r2SCAN predicts that LiMnGe (F-43m) has a G of 28 GPa and a Young's modulus of 71 GPa.

r2SCAN predicts that the yttrium bismuth ruthenium oxide YBiRu2O7 (#74) (remark: One compound that might be among its lowest competing phases, Bi15Ru16O55 (from the Materials Project, space group Cm, with 172 atoms in its primitive cell), went uncalculated, so the energy above the hull may be too low) has a formation energy relative to the convex hull of 7 meV atom⁻¹.